Simulation summary

crystal & space group & case & theory & remark & result & observed \\
\hline
TaMnIrAl & F4̄3m & - & optPBE-vdW & without LO-TO splitting & highest phonon wavenumber at q = 0 (without LO–TO splitting) 299 cm-1 & - \\
AsS & P212121 & - & r²SCAN+rVV10 & - & calculated electronic band gap 1.85 eV & AsS (P21/c): band gap 2.4 eV (single crystal, photoconductivity threshold) \\
BaPd₆Ga₁₂ & R3̄m & - & DFT-r2SCAN & - & interband ε2 at 3 eV 12; interband ε2 at 5 eV 6.6 & - \\
GeSi2O6 & C2/c & (110) surface, atoms: as cut, against: GaAs & r²SCAN+rVV10 & - & surface semi-local DFT ionization potential (IP) 9.56 eV; surface electron affinity at the semilocal level 4.30 eV; conduction band offset relative to GaAs (semilocal DFT) -0.21 eV; hole barrier height Φh from GaAs (semilocal DFT) 4.43 eV; lowest charge injection barrier from GaAs with no hybrid-functional correction -0.21 eV & - \\